Simulation summary

Crystal  Symmetry  System  Method  Atomic volume [Å^3/atom]  observed
NaAc2NbO6  P21/c  -  DFT-r2SCAN  15  -
MgGa2SeSTe2  P1  -  MACE-MPA-0 (machine-learned potential)  29  -
YMgRhIr  F-43m  -  DFT-r2SCAN  17  -
C4H10Co2Cs2O12P4  P21/c  -  r2SCAN+rVV10  12  volume 12.36 Å³/atom (293 K, diffraction)
Ba3ScAlO6  Cmcm  -  DFT-PBEsol  15  -
La4FeCuCo2Ge8  Cm  -  DFT-HSE06  19  -
La2Y3ScO9  P3m1  -  SevenNet-0+D3(BJ) (machine-learned potential)  14  -
RuAl  P213  -  DFT-PBEsol  14  RuAl (Pm-3m): volume 13.39 Å³/atom (diffraction)
Cd3MgS2Te2  R3m  -  DFT-r2SCAN  30  -
TiTaNbIr  F-43m  -1% biaxial strain in the (001) plane  DFT-HSE06  16  -
Dy13Tl2  P-1  -  DFT-r2SCAN  31  -
CuFeAsO6  C2/c  -  r2SCAN+U  10  -